{"compound": "hexagonal potassium hydride KH", "space_group": "P63/mmc, No. 194", "method": "r2SCAN+rVV10", "net magnetic moment [μB per atom]": 0.00}
{"compound": "orthorhombic cerium actinium scandium oxide CeAcSc2O6", "space_group": "Pmc21, No. 26", "method": "r2SCAN+U", "volume [Å³ per atom]": 13.6}
{"compound": "monoclinic Sr2Sb2O2Se3", "space_group": "C2/c, No. 15", "method": "DD-r2SCANH with spin-orbit coupling", "excess of the least direct gap over the band gap by DD-r2SCANH [eV]": 0.01}
{"compound": "orthorhombic lithium zinc gold sulfide LiZnAuS2", "space_group": "Pccm, No. 49", "method": "hybrid DFT (HSE06)", "computed band gap [eV]": 2.75}
{"compound": "orthorhombic YF3", "method": "DFT (r2SCAN)", "formation energy [eV per atom]": -4.49, "experiment": "formation enthalpy -1718.8 kJ/mol, or -4.4535 eV/atom (298 K)"}
{"compound": "rhombohedral lithium osmium beryllium silicide LiOs2Be7Si2", "space_group": "R3m, No. 160", "method": "DFT (r2SCAN)", "resistivity at 300 K [μΩ cm]": 23.8}
{"compound": "Dy3Hg2CdSn2", "space_group": "Cmcm", "method": "DFT (r2SCAN)", "volume [Å³ per atom]": 24.8}
{"compound": "L21 ScNi2Al", "method": "DFT-PBEsol", "remark": "without LO-TO splitting", "highest zone-center phonon frequency [cm⁻¹]": 312}
{"compound": "Hg2TeS", "space_group": "P3221", "method": "hybrid DFT (HSE06)", "computed least direct gap [eV]": 1.37}
{"compound": "hexagonal Ti", "space_group": "P6/mmm, No. 191", "method": "DFT-PBE", "lowest optical phonon at the zone centre (negative if imaginary) [cm⁻¹]": 136.8}
{"compound": "cubic intermetallic Mo2Co", "space_group": "Fm-3m, No. 225", "system": "P = 4.5 GPa", "method": "DFT (LDA)", "density of states within about 0.2 eV of the Fermi level [states/eV per atom]": 1.196}
{"compound": "triclinic Bi2B3O6(PO4)", "space_group": "P1, No. 1", "method": "DFT (r2SCAN)", "formation energy [eV per atom]": -2.17}
{"compound": "hexagonal ordered W0.5Mo0.5S2", "space_group": "P-6m2, No. 187", "method": "hybrid DFT (HSE06)", "computed band gap [eV]": 1.36, "experiment": "W0.5Mo0.5S2 (alloy, P63/mmc): band gap 1.4 eV (photoluminescence at ambient conditions)"}
{"compound": "cubic lithium palladium germanide Li4Pd7Ge6", "space_group": "Im-3m, No. 229", "method": "a learned potential, quasi-harmonic to first order, on a structure that the potential relaxed and DFT didn't", "mean linear thermal expansion at 300 K by a learned potential [10⁻⁶/K]": 12.1, "mean linear thermal expansion from 300 to 1000 K by a learned potential [10⁻⁶/K]": 12.9, "mean Grüneisen parameter at 300 K by a learned potential": 1.59, "thermal pressure coefficient at 300 K by a learned potential [MPa/K]": 4.00, "thermal expansion along a at 300 K by a learned potential [10⁻⁶/K]": 12.1, "thermal expansion along b at 300 K by a learned potential [10⁻⁶/K]": 12.1}
{"compound": "hexagonal zirconium molybdenum nitride ZrMoN2", "space_group": "P-6m2, No. 187", "method": "DFT (r2SCAN)", "remark": "without LO-TO splitting", "highest zone-center phonon frequency [cm⁻¹]": 595}
{"compound": "hexagonal MoSiC2", "space_group": "P63mc, No. 186", "method": "PET-OMAD-S (machine-learned potential)", "formation energy [eV per atom]": 0.28}